With HSE06, we obtain for tetradymite (Bi2Te2S) (R-3m) a theoretical smallest valence-to-conduction band separation at the same k-point of 0.80 eV and a theoretical electronic band gap E$_{g}$ with SOC included of 0.16 eV. In the lab, Bi2Te2S (R-3m) shows a band gap of 0.22 eV (polycrystal, from the Seebeck coefficient against temperature). Calculations on GeIrSe (P21/c) with G0W0 with the Wannier-Mott model (from r2SCAN) yield a lowest direct exciton energy (G0W0+BSE) of 1.62 eV. With PBEsol, we obtain for CaSb2ZrO6 (R3) a static k value of 11.2. Calculations on La2PtCu3Ga4 (P-4m2) with r2SCAN yield a hyperbolic spectral bandwidth Δ(ħω) of 0.00 eV and a mean ε2 over 800–2500 nm (interband only, no Drude term) of 38. Calculations on triclinic Ca(OH)Cl·4H$_{2}$O (P$\bar{1}$) with r2SCAN+rVV10 yield a distance between the nearest oxygen and hydrogen atoms of 0.97 Å, a distance between the nearest hydrogen and chlorine atoms of 2.13 Å and a distance between the nearest calcium and oxygen atoms of 2.37 Å. With r2SCAN shifted to the HSE06 gap, we obtain for cubic GaTaF$_{6}$ (Fm$\bar{3}$m) a direct absorption edge (α = 10 μm⁻¹) of 6.90 eV, an α at 589 nm (direct transitions only) of 0.00 per μm and a maximum theoretical PV efficiency for a 0.5-micrometer-thick absorber (direct absorption only) of 0.0 %. Calculations on trigonal Li$_{3}$Ni$_{4}$Ga$_{2}$ (P$\bar{3}$m1) with r2SCAN yield a ΔE$_{f}$ of -0.25 eV atom⁻¹. Calculations on rhombohedral SrHf(BO$_{3}$)$_{2}$ (R$\bar{3}$) with r2SCAN+rVV10, without spin-orbit coupling, averaged at 300 K, over all directions yield a mean hole effective mass m$_{h}$* of 2.12 m_e. With PBEsol, we obtain for tetragonal Ag$_{4}$SnTe$_{4}$ (I$\bar{4}$2m) a ΔE$_{f}$ of 0.01 eV atom⁻¹. With r2SCAN, we obtain for Pt (Fm-3m) a bulk modulus B of 272 GPa. Experiment gives it a bulk modulus of 278 GPa. Calculations on colquiriite LiCAF with r2SCAN yield a pressure coefficient of the band gap dE_g/dP of 88.1 meV/GPa, a theoretical hydrostatic deformation potential of the gap (dE_g/dlnV) of -6.58 eV, a theoretical direct-gap volume deformation potential a$_{V}$ of -6.74 eV and a bulk modulus B of 74.7 GPa. Calculations on holes in BiCuS (P1) with r2SCAN+SOC (remark: The undoped crystal's own electrons and holes change the coefficient by 10 μV/K or more up to 10²¹ per cm³ at 300 K, up to 10²¹ at 600 K and up to 10²¹ at 900 K, and the second set's often at heavier doping and lower temperature too. Those values, of which some even have their sign reversed, hang on the overlap, and on giving electrons and holes the same relaxation time. r2SCAN can close a real gap. HSE06 gives these bands no gap) yield a Seebeck coefficient α for a doping density of 1e+18/cm³ at 900 K of -2 μV K⁻¹, a Seebeck coefficient α for a doping density of 1e+19/cm³ at 900 K of -1 μV K⁻¹, a Seebeck coefficient α for a doping density of 1e+20/cm³ at 900 K of 3 μV K⁻¹ and a Seebeck coefficient α for a doping density of 1e+21/cm³ at 900 K of 34 μV K⁻¹. With HSE06, we obtain for tetragonal Ba$_{2}$AgAu$_{4}$Sb$_{3}$ (P$\bar{4}$m2) (ε = +2.25% along [110], all other strain components zero) a theoretical VBM–CBM gap of 0.00 eV. Calculations on tetragonal CrAgAu$_{6}$ (P4/mmm) with r2SCAN yield an unscreened plasma energy of the conduction electrons of 5.89 eV, a lowest principal unscreened plasma frequency of 5.65 eV, a −Re(ε)/Im(ε) at a wavelength of 633 nm of 1.3, a solar-weighted absorptance of an optically thick sample of 27 %, a VLT (10 nm film) of 39 % and a hyperbolic spectral bandwidth Δ(ħω) of 0.00 eV. With perturbation theory (r2SCAN), we obtain for trigonal BaTlBi (P3m1) (temperature: 300, bands: hse06, carriers: holes, doping: 19) an AMSET input high-frequency relative permittivity of 19.8. Calculations on trigonal Mo$_{3}$ZrSe$_{8}$ (P$\bar{3}$m1) (at the lattice parameters of Hf$_{3}$ZrSe$_{8}$) with r2SCAN yield a theoretical VBM–CBM gap of 0.00 eV.